At the PBEsol level, FeSi-type PtAl (pressure: 7.5 GPa) shows a Poisson's ratio (Hill) of 0.330, an aggregate compressional wave velocity VP of 5.223 km/s, a transverse elastic wave velocity in the polycrystal of 2.634 km/s and a Debye temperature from elastic wave velocities of 365.4 K.
According to r²SCAN, Mo3Ag (space group Pm-3n) has a Poisson's ratio (Hill) of 0.389, an aggregate compressional wave velocity VP of 5.491 km/s, a transverse elastic wave velocity in the polycrystal of 2.343 km/s and a Debye temperature from elastic wave velocities of 314.2 K.
At the PBE level, HgGa₂ (space group Fm3̄m) shows a Poisson's ratio (Hill) of 0.471, an aggregate compressional wave velocity VP of 2.296 km/s, a transverse elastic wave velocity in the polycrystal of 0.541 km/s and a Debye temperature from elastic wave velocities of 64.27 K.
At the r²SCAN level, Li₃Cu (space group Pm3̄m) shows a Poisson's ratio (Hill) of 0.311, an aggregate compressional wave velocity VP of 4.281 km/s, a transverse elastic wave velocity in the polycrystal of 2.242 km/s and a Debye temperature from elastic wave velocities of 301.9 K.
According to PBEsol, rocksalt sodium iodide has a Poisson's ratio (Hill) of 0.273, an aggregate compressional wave velocity VP of 2.783 km/s, a transverse elastic wave velocity in the polycrystal of 1.555 km/s and a Debye temperature from elastic wave velocities of 160.9 K. In experiments on it, the Poisson's ratio is 0.274 (298.15 K), the longitudinal speed of sound is 2.72 km/s (298 K), the transverse speed of sound is 1.518 km/s (NaCl structure, polycrystal, derived from elastic constants and density, VRH average) and the Debye temperature is 164 K (rocksalt, calorimetric, low-temperature limit).
At the PBEsol level, ScPt₂ (space group Fd3̄m) shows a Poisson's ratio (Hill) of 0.300, an aggregate compressional wave velocity VP of 4.807 km/s, a transverse elastic wave velocity in the polycrystal of 2.567 km/s and a Debye temperature from elastic wave velocities of 331.6 K.
According to PBE, molybdenum dihydride (space group Fm3̄m) has a Poisson's ratio (Hill) of 0.307, an aggregate compressional wave velocity VP of 6.629 km/s, a transverse elastic wave velocity in the polycrystal of 3.496 km/s and a Debye temperature from elastic wave velocities of 604.0 K.
At the PBEsol level, gallium phosphide shows a Poisson's ratio (Hill) of 0.239, an aggregate compressional wave velocity VP of 6.125 km/s, a transverse elastic wave velocity in the polycrystal of 3.587 km/s and a Debye temperature from elastic wave velocities of 435.6 K. When it is measured, the Poisson's ratio is 0.244 (isotropic average of measured elastic constants), the longitudinal speed of sound is 6.3 km/s, the transverse speed of sound is 3.75 km/s and the Debye temperature is 445 K (cubic, 300 K).
At the PBEsol level, gallium antimonide (pressure: 2 GPa) shows a Poisson's ratio (Hill) of 0.275, an aggregate compressional wave velocity VP of 4.261 km/s, a transverse elastic wave velocity in the polycrystal of 2.373 km/s and a Debye temperature from elastic wave velocities of 260.6 K. Experiment gives GaSb (F-43m) at ambient pressure a longitudinal speed of sound of 4.3 km/s and a transverse speed of sound of 2.52 km/s. Experiment gives GaSb (zincblende, F-43m) at ambient pressure a Poisson's ratio of 0.31 and a Debye temperature of 266 K (300 K).
According to PBEsol, VFeP (space group F4̄3m) has a Poisson's ratio (Hill) of 0.283, an aggregate compressional wave velocity VP of 7.968 km/s, a transverse elastic wave velocity in the polycrystal of 4.380 km/s and a Debye temperature from elastic wave velocities of 629.9 K.
According to PBEsol, cubic cesium calcium bromide has a Poisson's ratio (Hill) of 0.274, an aggregate compressional wave velocity VP of 3.167 km/s, a transverse elastic wave velocity in the polycrystal of 1.767 km/s and a Debye temperature from elastic wave velocities of 177.7 K.
According to PET-OMAD-S (machine-learned potential), B2 SiRu has a Poisson's ratio (Hill) of 0.302, an aggregate compressional wave velocity VP of 6.783 km/s, a transverse elastic wave velocity in the polycrystal of 3.610 km/s and a Debye temperature from elastic wave velocities of 520.1 K.
At the PBEsol level, PbCl2 (space group Fm-3m) shows a Poisson's ratio (Hill) of 0.366, an aggregate compressional wave velocity VP of 3.302 km/s, a transverse elastic wave velocity in the polycrystal of 1.518 km/s and a Debye temperature from elastic wave velocities of 168.4 K. Experimentally, PbCl2 (orthorhombic, Pnma) has a Poisson's ratio of 0.342 (single crystal, 298 K, isotropic Hill average from single-crystal elastic constants, Brillouin scattering), a longitudinal speed of sound of 2.698 km/s (single crystal, 298 K, isotropic Hill average from single-crystal elastic constants, Brillouin scattering), a transverse speed of sound of 1.323 km/s (298 K, isotropic Hill average from single-crystal constants, Brillouin scattering elastic constants) and a Debye temperature of 148.7 K (298 K, from elastic constants, from Hill average velocities, Brillouin scattering elastic constants).
At the PBEsol level, HfPtSi (space group F4̄3m) (ε_biax = +2.4% in the (001) plane) shows a Poisson's ratio (Hill) of 0.313, an aggregate compressional wave velocity VP of 4.572 km/s, a transverse elastic wave velocity in the polycrystal of 2.384 km/s and a Debye temperature from elastic wave velocities of 298.9 K.
According to PBEsol, TaMo (space group Pm3̄m) has a Poisson's ratio (Hill) of 0.338, an aggregate compressional wave velocity VP of 5.125 km/s, a transverse elastic wave velocity in the polycrystal of 2.538 km/s and a Debye temperature from elastic wave velocities of 334.3 K.
At the PBEsol level, cubic strontium chloride shows a Poisson's ratio (Hill) of 0.327, an aggregate compressional wave velocity VP of 4.272 km/s, a transverse elastic wave velocity in the polycrystal of 2.166 km/s and a Debye temperature from elastic wave velocities of 239.2 K. Measurements on it find a Poisson's ratio of 0.313 (fluorite, single crystal, 300 K, isotropic Hill average from single-crystal elastic constants, ultrasonic pulse), a longitudinal speed of sound of 4.122 km/s (fluorite), a transverse speed of sound of 2.168 km/s (fluorite, 300 K, isotropic Hill average from single-crystal constants, pulse ultrasonic elastic constants) and a Debye temperature of 235.7 K (fluorite, single crystal, 300 K, from elastic constants, isotropic Hill average from single-crystal elastic constants, ultrasonic pulse).